First-principles data

zinc-blende GaAs in F-43m, +1.5% uniaxial strain along [001] by PBE0 => calculated smallest direct gap 1.839 eV [experimental value: unstrained GaAs (F-43m): band gap = 1.42 eV (300 K, bulk)]
molybdite (molybdenum trioxide), isolated sheet, 2 layers by GGA-PBE => calculated smallest direct gap 2.488 eV [experimental value: MoO3 (orthorhombic alpha-MoO3, Pnma): smallest direct gap = 3.2 eV (nanostructure, diffuse reflectance spectroscopy)]
GeO8SiTi2 in Imm2, -3% biaxial strain in the (001) plane by GW (G0W0 from PBE) => calculated smallest direct gap 3.215 eV
CdSeTeZn in Pmm2 by HSE06@PBE => calculated smallest direct gap 1.355 eV